Experimental results

Experiment gives EuPd2Sb2 (P4/nmm, Z = 2, 295 K, X-ray diffraction) a volume of the conventional unit cell of 226.4 Å³.